C14 ScRu2, neutral vacant scandium site, Sc-rich
functional: r²SCAN
remark: ends as Ru on Sc's site beside a vacancy of Ru
change in total magnetization: 0.0 Bohr magnetons

cubic VFeSb
functional: r²SCAN
volume-normalised absorption cross-section of a small spherical particle in water over 400–700 nm: 8.7 μm²/μm³
volume-normalised absorption cross-section of a small spherical particle in water over 700–1350 nm: 5.9 μm²/μm³

TiFeCoSi (space group F-43m, no. 216), -0.75% biaxial strain in the (001) plane
functional: GGA-PBEsol
net magnetization: 0.25 μB/atom
measured: unstrained TiFeCoSi (F-43m): saturation moment per atom 0.3108 μB (magnetometry)

alpha-MoO3
functional: vdW-DF3-opt2
E_form: -2.06 eV atom⁻¹
measured: formation enthalpy -745 kJ/mol (orthorhombic, 298 K)

Mg5S2Se2Te (space group R3m, no. 160)
functional: PET-MAD-S 1.6 (machine-learned potential)
c44: 16.36 GPa
Poisson's ratio (Voigt–Reuss–Hill average): 0.330
longitudinal wave speed c_L in a polycrystal: 4.925 km/s
polycrystalline shear wave velocity: 2.483 km/s
Debye temperature Θ_D from the average sound velocity: 279.3 K

SrNi2As2 (space group P4/nmm)
functional: r²SCAN
mean Bader effective charge Q_B of Sr: 1.38 e
mean Bader effective charge Q_B of Ni: -0.07 e
mean Bader effective charge Q_B of As: -0.62 e

CuCr3(PO4)4 (space group Pm), at 300 K
functional: r2SCAN+U
phonon frequency below which 50% of the heat is carried: 71 1/cm
phonon frequency below which 90% of the heat is carried: 152 1/cm

CoPdB (space group Fdd2, no. 43)
functional: r²SCAN
minimum cobalt–boron bond distance d_min: 1.99 Å
minimum palladium–boron bond distance d_min: 2.23 Å

α-Ni2P2O7 (space group P21/c, no. 14)
functional: r2SCAN+U
effective density of states for holes at T = 300 K: 3.2e+20 per cm³
E(VB) − E(VB−1) in the spin channel of the valence-band maximum: 0.04 eV
E_VBM − E_VBM(opposite spin): 0.05 eV

ludlockite PbFe4As10O22
functional: rVV10
remark: not the ground state
maximum spin magnetic moment on a single atom: 3.921 Bohr magnetons

InZrTaO6 (space group P-31c, no. 163)
functional: r²SCAN
electric field gradient V_zz at In: 1.60 ×10²¹ V/m²
EFG asymmetry (In): 0.00
magnitude of C_Q(In): 29.9 MHz
highest In NQR frequency: 4.98 MHz
electric field gradient V_zz at Zr: 7.69 ×10²¹ V/m²
EFG asymmetry (Zr): 0.00

Ni2CuGa2 (space group P4/mbm)
functional: r²SCAN
volume-normalised absorption cross-section of a small spherical particle in water over 400–700 nm: 15 μm²/μm³
volume-normalised absorption cross-section of a small spherical particle in water over 700–1350 nm: 8.4 μm²/μm³

CoV5(PO4)6 (space group P1, no. 1)
functional: r2SCAN+U shifted to the HSE06 gap
refractive index in the long-wavelength limit: 2.20
optical dielectric constant: 4.82
n at 589 nm: 2.08
birefringence in the long-wavelength limit: 0.606
589 nm birefringence: 0.109
direct optical absorption onset E_onset at 1 μm⁻¹: 0.70 eV

Ba4In2Te2Se5 (space group P4/mbm, no. 127), vacant tellurium site
functional: r2SCAN+rVV10 with HSE06 band edges
remark: further charges may be stable
unpaired electron number in the q = +2 state: 0.00
unpaired electron number in the q = 0 state: 0.00
unpaired electron number in the q = -1 state: 1
unpaired electron number in the q = -2 state: 0.00

Fe3Ru (space group Pmmn), 99Ru Mössbauer spectrum
functional: r²SCAN
chemical isomer shift of Ru relative to ruthenium metal: -0.05 mm/s
eQV_zz(Ru): -0.19 mm/s
electric field gradient V_zz at Ru: -2.40 ×10²¹ V/m²
EFG asymmetry (Ru): 0.47

Co5Pd4Ni3 (space group Cm), neutral Co vacancy (next to 4 Co, 3 Ni and 4 Pd), 36-atom cell
functional: r²SCAN
electronic density of states near the Fermi level (within about 0.4 eV): 0.943 states/eV per atom
degree of spin polarisation around E_F: -72.06 %
net magnetic moment of the simulation cell (spin only): 37.38 Bohr magnetons
maximum spin magnetic moment on a single atom: 2.089 Bohr magnetons

MnPSe3 (space group C2/m, no. 12)
functional: r2SCAN+rVV10
44 component of the elastic stiffness tensor in Voigt notation: 7.5 GPa
55 component of the elastic stiffness tensor in Voigt notation: 7.1 GPa
66 component of the elastic stiffness tensor in Voigt notation: 31.6 GPa
15 component of the elastic stiffness tensor in Voigt notation: 1.1 GPa
25 component of the elastic stiffness tensor in Voigt notation: -1.3 GPa
35 component of the elastic stiffness tensor in Voigt notation: -0.2 GPa

HfTa4Nb (space group P-3m1, no. 164)
functional: r²SCAN
mean Bader effective charge Q_B of Hf: 0.87 e
mean Bader effective charge Q_B of Ta: -0.24 e
mean Bader effective charge Q_B of Nb: 0.08 e

Mo2SBr2 (space group Cmcm, no. 63)
functional: HSE
computed electronic band gap: 1.79 eV
measured: band gap 1.64 eV (single crystal, 298 K, cleaved surface, p-type, scanning tunneling spectroscopy)

Te (space group R-3), interstitial Te, in the growth that favours it most
functional: r2SCAN+rVV10 with HSE06 band edges
E_form (E_F at midgap): 1.22 eV

KNb13O33 (space group C2/m)
functional: r2SCAN shifted to the HSE06 gap
589 nm refractive index along an indicatrix axis inclined at 9° to a: 2.18
real part of the refractive index for E ∥ b at 589 nm: 2.23
principal refractive index at 589 nm (axis nearly normal to the ab plane): 2.27

La4SnSbN (space group Cmcm, no. 63)
functional: r2SCAN+rVV10
La-5d N(E_F) per eV per La atom: 0.64
La-4f N(E_F) per eV per La atom: 0.066
Sn-5s N(E_F) per eV per Sn atom: 0.004
Sn-5p N(E_F) per eV per Sn atom: 0.15
Sb-5s N(E_F) per eV per Sb atom: 0.004
Sb-5p N(E_F) per eV per Sb atom: 0.064

double perovskite Sr2YSbO6, substitutional nitrogen on the oxygen site, site 4e at 0.27 0.7 0.04
functional: r2SCAN with HSE06 band edges
unpaired electron number in the q = +1 state: 2
unpaired electron number in the q = 0 state: 1
unpaired electron number in the q = -1 state: 0.00

brannerite-type CdV2O6 (space group C2/m), electrons
functional: r2SCAN + spin-orbit coupling
(PF/τ)_max (300 K): 24 ×10¹⁰ W/(m K² s)
(PF/τ)_max (600 K): 38 ×10¹⁰ W/(m K² s)
(PF/τ)_max (900 K): 40 ×10¹⁰ W/(m K² s)

In4S2Se3Te (space group Pm), at 1.5 GPa
functional: r2SCAN+D3(BJ)
longest center-to-vertex distance in the Se coordination polyhedron: 2.698 Å
volume strain ε_V: -4.587 %

Co3Al2B2 (space group Cmmm)
functional: MACE-MPA-0 (machine-learned potential)
minimum optical phonon frequency ω_min at the Γ point (imaginary modes negative): 105.6 1/cm

ScRh5 (space group Cmmm)
functional: r²SCAN
bulk modulus: 224 GPa

Y3In3ZrSe8 (space group R-3m, no. 166)
functional: HSE06 + spin-orbit coupling
intrinsic S at 300 K: 400 uV/K
intrinsic S at 600 K: 226 uV/K
intrinsic S at 900 K: 171 uV/K

CaRh2Ge2 (space group I4/mmm, no. 139)
functional: HSE06 + spin-orbit coupling
intrinsic electrical conductivity in the a direction divided by the relaxation time at 300 K: 360 ×10¹⁸ per Ω m s
intrinsic electrical conductivity in the a direction divided by the relaxation time at 600 K: 360 ×10¹⁸ per Ω m s
intrinsic electrical conductivity in the a direction divided by the relaxation time at 900 K: 360 ×10¹⁸ per Ω m s
intrinsic electrical conductivity in the c direction divided by the relaxation time at 300 K: 710 ×10¹⁸ per Ω m s
intrinsic electrical conductivity in the c direction divided by the relaxation time at 600 K: 710 ×10¹⁸ per Ω m s
intrinsic electrical conductivity in the c direction divided by the relaxation time at 900 K: 700 ×10¹⁸ per Ω m s

Ca3Zn2In9 (space group Immm, no. 71)
functional: r²SCAN
unscreened plasma frequency: 4.48 eV
square root of the mean-square Fermi velocity: 7.54 ×10⁵ m/s
ρλ: 19.5 ×10⁻¹⁶ Ω m²
ħω_p,min: 4.26 eV
maximum plasma frequency: 4.73 eV
resistivity × MFP along the best axis: 17.7 ×10⁻¹⁶ Ω m²

LiTaTeO6 (space group R3, no. 146)
functional: r²SCAN
remark: with most of the surface rearranged
particle elongation (Gibbs–Wulff construction): 1
equilibrium morphology flatness: 1.03

Ba2As (space group I4/mmm)
functional: r2SCAN+rVV10
mass density: 5.23 g/cc